PBE0-1/3 gives GeClBr [Pnma] (on the lattice of GeClI) a theoretical lowest direct band-gap energy E_dir of 4.716 eV. revTPSS gives Hg2CdS2Se [No. 36] (remark: doubtful: the gap is so narrow that the bands may be crossed or inverted) a theoretical lowest direct band-gap energy E_dir of 0.061 eV. HSE06 predicts that GeAsS3 [C2/m] has a theoretical lowest direct band-gap energy E_dir of 2.441 eV and a median energy of optical transitions of 4.967 eV. PBEsol predicts that AlMg2LiSe4 [No. 82] has a theoretical lowest direct band-gap energy E_dir of 2.579 eV. revPBE0 gives In2YRbBr6 [No. 146] ((10-10) biaxial strain, ε = -0.8%) a theoretical lowest direct band-gap energy E_dir of 4.997 eV. HISS predicts that Zn2SnK2Te4 [No. 12] has a theoretical lowest direct band-gap energy E_dir of 1.518 eV and an orientationally averaged effective hole mass (harmonic average) of 0.533 mₑ. r2SCAN predicts that ZnSrBaN2 [No. 107] has a theoretical lowest direct band-gap energy E_dir of 1.043 eV. LAK gives Al4CO4 [Cmc21] (+4.5% shear strain between [010] and [100]) a theoretical lowest direct band-gap energy E_dir of 4.526 eV. HSE06 gives ε-iron monosilicide ((110) biaxial strain, ε = -3%) a theoretical lowest direct band-gap energy E_dir of 1.479 eV, a median energy of optical transitions of 4.810 eV, an energy difference ΔE with respect to the unstrained lattice of 37.49 meV per atom and a mean in-plane stress (negative in compression) of -19.86 GPa. Experiment gives unstrained FeSi (cubic FeSi (B20), P213) a smallest direct gap of 0.07 eV (single crystal, 7 K, spectroscopic ellipsometry). r2SCAN predicts that Cu2SiS2Se [No. 44] has a theoretical lowest direct band-gap energy E_dir of 0.580 eV. HSE06 predicts that LiLa2AgO2Te2 [P-4m2] has a theoretical lowest direct band-gap energy E_dir of 2.949 eV. GW (G0W0@r2SCAN) gives HgZn7S6Te2 [P3m1] (+1% biaxial strain in the (0001) plane) a theoretical lowest direct band-gap energy E_dir of 1.234 eV. HSE06 predicts that Rb3ClBr2 [No. 164] (under 0.5 GPa) has a theoretical lowest direct band-gap energy E_dir of 5.657 eV. vdW-DF2 gives Al6InP7 [No. 44] a theoretical lowest direct band-gap energy E_dir of 1.697 eV. WC predicts that the (11-20) surface of Hg3S2Se [P3m1] (4.2 Å film) has a theoretical lowest direct band-gap energy E_dir of 1.614 eV. HLE17 gives SrThBr6 [Pmma] a theoretical lowest direct band-gap energy E_dir of 1.680 eV. r2SCAN+D4 predicts that HgCdCaF6 [No. 44] has a theoretical lowest direct band-gap energy E_dir of 3.194 eV. r2SCAN+rVV10 predicts that stannous oxalate [No. 15] has a theoretical lowest direct band-gap energy E_dir of 2.845 eV. DD-r2SCANH predicts that Lu2Si2O7 [P21/c] has a theoretical lowest direct band-gap energy E_dir of 8.435 eV. Measurements on Lu2Si2O7 (C2/m) find an optical gap of 7.15 eV (10 K, exciton peak in synchrotron VUV luminescence excitation). HSE06+D3 gives Ga2SeS [No. 8] (-3% strain along [100], no Poisson relaxation) a theoretical lowest direct band-gap energy E_dir of 2.556 eV, an energy difference ΔE with respect to the unstrained lattice of 7.374 meV per atom and a uniaxial stress (tension positive) of -3.051 GPa. HSE06 predicts that a (110) film of CuGaTe2 (about 8 Å thick) has a theoretical lowest direct band-gap energy E_dir of 1.911 eV. HISS predicts that BeGePSb [Cc] has a theoretical lowest direct band-gap energy E_dir of 1.458 eV and an orientationally averaged effective hole mass (harmonic average) of 0.199 mₑ. TASK predicts that AgGaSe2O8 [C2/m] (-3% biaxial strain in the (001) plane) has a theoretical lowest direct band-gap energy E_dir of 2.893 eV. HSE06 gives stillwellite-type lead borophosphate (under 1.5 GPa) a theoretical lowest direct band-gap energy E_dir of 6.210 eV. CAM-B3LYP predicts that SnZr2S6 [No. 164] has a theoretical lowest direct band-gap energy E_dir of 5.285 eV. B3LYP predicts that AgScSe2 [No. 160] has a theoretical lowest direct band-gap energy E_dir of 2.788 eV. evGW@r2SCAN gives BaLaH5 [C2/c] a theoretical lowest direct band-gap energy E_dir of 4.712 eV. DD-RSH-CAM gives cubic potassium cesium antimonide (biaxially strained by -3% in the (001) plane, cell otherwise fixed) a theoretical lowest direct band-gap energy E_dir of 1.934 eV. When CsK2Sb (cubic, Fm-3m) is measured, the band gap is 1.0 eV (p-type photocathode). M06 gives BaAgP [P-6m2] (-1.5% uniaxial strain along [0001]) a theoretical lowest direct band-gap energy E_dir of 2.079 eV. GW (G0W0@PBEsol) predicts that NaYSSe [No. 65] has a theoretical lowest direct band-gap energy E_dir of 2.950 eV. HSE06 predicts that La3Ag2LiO6 [No. 12] has a theoretical lowest direct band-gap energy E_dir of 4.370 eV. HSE06 predicts that LuYRbF7 [No. 38] has a theoretical lowest direct band-gap energy E_dir of 8.756 eV.